First-principles data

Compound; Space group; Case; Method; Remark; Result; measured
CaAu₂Al₂; No. 139; -; DFT-r2SCAN; -; "quadrupole coupling size (Al) 1.64 MHz; highest NQR line (Al) 0.493 MHz"; -
Mg5ZnO6; P-6m2; at 8 GPa; DFT-r2SCAN; -; "lattice constant a 3.418 Å; lattice constant c 12.42 Å; density 3.738 g/cm³; mean distance to the nearest neighbour 1.974 Å; shortest distance from O to its first shell of neighbours 1.973 Å; longest distance from O to its first shell of neighbours 2.110 Å"; -
LaBiCu₂O₂Se₂; No. 99; oxygen on the selenium site (O_{Se}), 1b position, fractional coordinates 0.5, 0.5, 0.82, optimal growth conditions for forming the defect; r2SCAN with HSE06 band edges; -; formation energy with Fermi level in mid gap 1.22 eV; -
ZnInGaSe4; I-4; -; DFT-r2SCAN; -; "refractive indices for light polarised (across c) 2.637; refractive indices for light polarised (along c) 2.621"; -
CoSnO3; R-3; -; r2SCAN+U; -; sizes of spin moments (with spin-orbit coupling, Co) 2.61 μB; -
Ba₃Si₆O₉N₄; No. 143; hole transport; r2SCAN with spin–orbit coupling; The holes are so heavy that they may hop rather than move in bands, which the calculation assumes; "highest power factor over relaxation time (300 K) 9.6 ×10¹⁰ W/(m K² s); highest power factor over relaxation time (600 K) 10 ×10¹⁰ W/(m K² s); highest power factor over relaxation time (900 K) 9.4 ×10¹⁰ W/(m K² s)"; -
HfZr₃S₆Se₂; No. 8; -; MACE-MPA-0+D3(BJ) (machine-learned potential); -; bulk modulus 40 GPa; -
α-Al₂O₃; No. 167; carbon dopant on an aluminum site paired with a carbon dopant on an aluminum site (C_{Al}–C_{Al}); PBE0; C_Al–C_Al(-4) may not be converged; transition level above valence band (-2/-4) 6.42 eV; -
Au₂Mn; No. 139; -; TPSS; -; "density of states within about 0.2 eV of the Fermi level 0.327 states/eV per atom; mean Fermi velocity 8.070 10⁵ m/s; spin polarisation near the Fermi level -5.33 %; largest spin moment on one atom 3.871 μB"; ordered moment = 3.6 μB (powder, for Mn, 0 K, neutron diffraction)
Ni3PtTe8; C2/m; -; r2SCAN+rVV10; -; "mean Bader charge (Ni) 0.08 e; mean Bader charge (Pt) -0.47 e; mean Bader charge (Te) 0.03 e"; -
BaYAgO₃; No. 11; at 300 kelvin; DFT-r2SCAN; -; "lattice thermal conductivity (a) 2.7 W/(m K); lattice thermal conductivity (b) 3.6 W/(m K); lattice thermal conductivity (c) 3.1 W/(m K)"; -
ScPtZn₄; No. 191; -; DFT-r2SCAN; -; "reflectance (450 nm) 43 %; reflectance (550 nm) 57 %; reflectance (633 nm) 63 %; reflectance (650 nm) 63 %"; -
Y8Rh5C12; C2/m; neutral Y vacancy, site 4i at 0.45 0 0.71, Y-rich; DFT-r2SCAN; -; formation energy 3.98 eV; -
BiZnO₃; No. 2; -; DFT-r2SCAN; -; "elastic constant (C24) 4.1 GPa; elastic constant (C25) 11.9 GPa; elastic constant (C26) 5.9 GPa; elastic constant (C34) -3.6 GPa; elastic constant (C35) 12.2 GPa; elastic constant (C36) 15.1 GPa"; -
BaZrO3; R-3c; holes; r2SCAN with spin–orbit coupling; -; "Seebeck coefficient at 300 K (doping 1e+18 per cm³) 748 μV/K; Seebeck coefficient at 300 K (doping 1e+19 per cm³) 550 μV/K; Seebeck coefficient at 300 K (doping 1e+20 per cm³) 353 μV/K; Seebeck coefficient at 300 K (doping 1e+21 per cm³) 164 μV/K"; -
CuNiFeTe₃; No. 11; -; r2SCAN+rVV10; -; "nearest neighbours (Ni–Te) 2.48 Å; nearest neighbours (Cu–Te) 2.56 Å; nearest neighbours (Ni–Fe) 2.62 Å"; -
RuZnSi4; I4/mcm; -; DFT-r2SCAN; -; "mean Bader basin volume (Ru) 16.7 Å³; mean Bader basin volume (Zn) 11.5 Å³; mean Bader basin volume (Si) 14.6 Å³"; -
YbRu₂P₂; No. 139; neutral ruthenium on the ytterbium site (Ru_{Yb}), supercell of 25 atoms; DFT-r2SCAN; -; "mean outward shift of the defect site's first shell of neighbours 0.011 Å; largest shift of a host atom 0.200 Å"; -
Ba2Pd6PtP; C2/m; -; DFT-r2SCAN; -; "nearest neighbours (Pd–P) 2.30 Å; nearest neighbours (Pd–Pt) 2.70 Å; nearest neighbours (Ba–Pd) 3.19 Å"; -
SrAg₂Si₂; No. 139; -; DFT-r2SCAN; -; "elastic constant (C11) 137 GPa; elastic constant (C12) 34.0 GPa; elastic constant (C13) 54.8 GPa; elastic constant (C33) 142 GPa; elastic constant (C44) 53.9 GPa; elastic constant (C66) 37.2 GPa"; -
Rb2Cd2PoO6; C2/m; -; DFT-r2SCAN; -; "nearest neighbours (Po–O) 2.07 Å; nearest neighbours (Cd–O) 2.32 Å; nearest neighbours (Rb–O) 2.85 Å"; -
C20H14CdO10; P-1; -; r2SCAN+rVV10; -; "field gradient Vzz (Cd) 10.7 ×10²¹ V/m²; field gradient's asymmetry (Cd) 0.47"; -
CaPt₂O₆; No. 162; -; DFT-r2SCAN; -; bulk modulus 108 GPa; -
BaAg4Al6; P-6m2; -; DFT-r2SCAN; -; "nearest neighbours (Ag–Al) 2.66 Å; nearest neighbours (Ba–Ag) 3.44 Å"; -
BaPdAuAl₂; No. 129; -; DFT-r2SCAN; -; "interband ε2 (3 eV) 5.3; interband ε2 (5 eV) 6.0"; -
(100)-oriented Ti₂NbCN₂ surface; No. 107; 4.6 Å slab; DFT-r2SCAN; -; work function 3.47 eV; -
Fe3Rh3Pd2; Immm; -; DFT-r2SCAN; -; volume 13.9 Å³/atom; -
Y2Rh3Ge5; Ibam; -; DFT-r2SCAN; the magnetic order is undecided; "largest atomic moment 0.11 μB; magnetisation 0.01 T; size of the spin polarisation at Fermi level 9 %; lead of parallel spins over the best other order 0.3 meV per magnetic atom"; -
CsY(NH2)4; C2/c; -; r2SCAN with spin–orbit coupling; -; "valence spin splitting 0.00 meV; valence spin splitting coefficient α 0.00 eV Å; conduction spin splitting 0.00 meV; conduction spin splitting coefficient α 0.00 eV Å"; -
NiRh₂Pt; No. 139; -; DFT-r2SCAN; -; volume 13.5 Å³/atom; -
LiY₄BiS₈; No. 160; -; r2SCAN+rVV10; -; "electron mass (in the ab plane) 0.64 m_e; electron mass (along c) 0.87 m_e"; -
Ti5Ir; Cmmm; -; DFT-r2SCAN; -; volume 16.2 Å³/atom; -